Q: What does r2SCAN with the coupling to phonons give for rock salt scandium monosulfide in Fm-3m, No. 225 (spin-orbit: if heavy)?
A: The Sommerfeld constant from r2SCAN with any spin-orbit coupling correction included is 4.56 mJ/(mol K²).
Measurements on ScS (Fm-3m) find a Sommerfeld coefficient of 5.16 mJ/(mol K²) (below 9 K, from the specific heat, on a polycrystal).

Q: What does PBEsol+DMFT give for dicobalt nitride (Co2N) in Pnnm, No. 58?
A: The Sommerfeld coefficient γ is 14.622 mJ/(mol K²).